DFT results

DFT (r2SCAN) predicts that MoTa₂ in No. 164 has a DOS near EF (about ±0.2 eV) of 0.970 states/eV per atom, a Drude ħω_p (rms average over x, y and z) of 6.769 eV, an ab-plane unscreened plasma frequency of 6.976 eV, an ωp ∥ c of 6.333 eV, an orientation-averaged ρλ product of 6.354 10⁻¹⁶ Ω m² and an ab-plane ρ × λ of 5.995 10⁻¹⁶ Ω m². DFT (r2SCAN) predicts that Gd₂O₇Zr₂ pyrochlore has a bulk modulus of 177 GPa. As measured, Gd2O7Zr2 (Fd-3m) has a bulk modulus of 156 GPa (powder). DFT (r2SCAN) predicts that HgV2O6 in Pbca has an electron effective mass along a of 1.8 m₀, an electron effective mass me* along the b direction of 8.3 m₀ and an electron effective mass along [001] of 9.8 m₀. DFT (r2SCAN) gives wurtzite CdO in No. 186 a highest zone-center phonon frequency of the computed cell of 461.2 cm⁻¹.